With rev-vdW-DF2, we obtain for ZrSiO4 (I41/amd, no. 141) a volume per atom of 11 A^3/atom. In the lab, ZrSiO4 (I41/amd) shows a volume of 10.94 Å³/atom (diffraction).